| compound | space group | experimental value | method | remark | volume [Å³ per atom] |
|---|---|---|---|---|---|
| SnNb4Se8 | C2/m, No. 12 | - | r2SCAN+rVV10 | - | 22.5 |
| Rb2LaZn3F12 | R-3m, No. 166 | - | DFT-r2SCAN | - | 15.1 |
| KSbP2S6 | P2_1, No. 4 | volume 24.63 Å³/atom (293 K, diffraction) | DFT-r2SCAN | - | 25.7 |
| WSi3C4 | Fmm2, No. 42 | - | DFT-r2SCAN | doubtful: the cells may be in different spin or electronic states, so their differences needn't come from the stated change | 11.2 |